DFT results

Formula & Space group & measured & Functional & Bulk modulus [GPa] \\
\hline
BaIrGa2 & R-3m & - & GGA-PBEsol & 74 \\
intermetallic PdGaAl$_{4}$ & I4$_{1}$/amd & - & r²SCAN & 100 \\
AlGe$_{2}$ (aluminum germanide) & Pmma & - & r²SCAN & 70 \\
WTiO$_{4}$ (tungsten titanium oxide) & I4$_{1}$md & - & PET-MAD-S 1.6 (machine-learned potential) & 252 \\
neodymium monobismuthide & Fm$\bar{3}$m & - & r2SCAN+rVV10 & 57 \\
In$_{3}$Ga$_{2}$Al$_{2}$As$_{7}$ (indium gallium aluminum arsenide) & I$\bar{4}$m2 & - & PET-OMAD-S (machine-learned potential) & 59 \\
CuZnScSe$_{3}$ (copper zinc scandium selenide) & Cm & - & MACE-MPA-0 (machine-learned potential) & 49 \\
intermetallic Zr$_{4}$GaCo & I422 & - & r²SCAN & 119 \\
intermetallic La$_{2}$Ni$_{2}$Sn & P4/mbm & - & GGA-PBEsol & 79 \\
InSiPSe & R3m & - & r2SCAN+rVV10 & 34 \\
intermetallic La$_{2}$Au$_{3}$Ga & Pmm2 & - & r²SCAN & 82 \\
intermetallic TaPt$_{2}$ & Cmcm & - & r²SCAN & 265 \\
ScPtGa2 & Cmcm & - & r²SCAN & 130 \\
In$_{5}$P$_{4}$As & I$\bar{4}$m2 & - & GGA-PBEsol & 64 \\
MgMoN$_{2}$ (magnesium molybdenum nitride) & P6$_{3}$/mmc & - & r²SCAN & 264 \\
In$_{3}$AlP$_{2}$Sb$_{2}$ & P3m1 & - & MACE-MPA-0 (machine-learned potential) & 54 \\
KTe$_{2}$F$_{9}$ & P$\bar{1}$ & - & r2SCAN+rVV10 & 25 \\
Cd$_{5}$S$_{2}$Se$_{2}$Te & Cm & - & GGA-PBEsol & 52 \\
Zr3Co8Ir & R3m & - & r²SCAN & 182 \\
Sr$_{3}$YFeO$_{6}$ (strontium yttrium iron oxide) & R$\bar{3}$c & - & r2SCAN+U & 112 \\
Hg$_{2}$Mo$_{2}$TeO$_{9}$ & P2$_{1}$/c & - & r2SCAN+rVV10 & 55 \\
intermetallic Ca$_{3}$CuAg$_{2}$ & P4/mmm & - & HSE & 33 \\
intermetallic Mg$_{4}$NiPd & P4/mmm & - & r²SCAN & 64 \\
In2S3 & Pbcn & In2S3 (I41/amd): bulk modulus 57 GPa (powder, 300 K, synchrotron X-ray diffraction in a diamond anvil cell) & GGA-PBEsol & 81 \\